DFT results

formula	space group	case	method	remark	result	lab value
Ag2CuRbSe2	C2/m	-	WC	doubtful: it relaxed to a cell whose proportions differ from the given one's by over 8%	calculated E_g 1.5 eV	-
NiAg2NaF6	P21/c	-	r2SCAN+U	-	formation energy from the elements -1.9 eV atom⁻¹	-
CuLi3F7	Cm	-	HSE06	-	calculated E_g 0.9 eV	-
GaZn14Ag	Amm2	-	r²SCAN	-	plasma frequency ω_p 7.68 eV; √⟨v_F²⟩ 12.9 ×10⁵ m/s; ρ_0 × λ 11.3 ×10⁻¹⁶ Ω m²; minimum plasma frequency 7.08 eV; ħω_p (max) 8.56 eV; ρλ along the most favorable axis 9.97 ×10⁻¹⁶ Ω m²	-
(BF3)(SOF2)(CF4)2	P1	gap: G0W0	derived from HSE06, and from the Bethe-Salpeter equation (on r2SCAN's bands, from G0W0's gap), with any spin-orbit correction	-	lowest bright exciton energy (incl. any SOC shift) 6.19 eV	-
Ga4AuLa	P21/m	-	r²SCAN	-	interband ε_2 at 3 eV 14; interband ε_2 at 5 eV 6.4	-
Ca3(BO3)2	P-1	-	r²SCAN	-	mean atomic volume 12 Å³ per atom	Ca3(BO3)2 (R-3c): volume = 11.60 Å³/atom (diffraction)
(NH4)3P3O6N3H3·H2O	P21	-	r2SCAN+rVV10	-	distance to the convex hull 14 meV atom⁻¹; cohesive energy of the solid 4.01 eV atom⁻¹; volumetric mass density 1.81 g/cc	-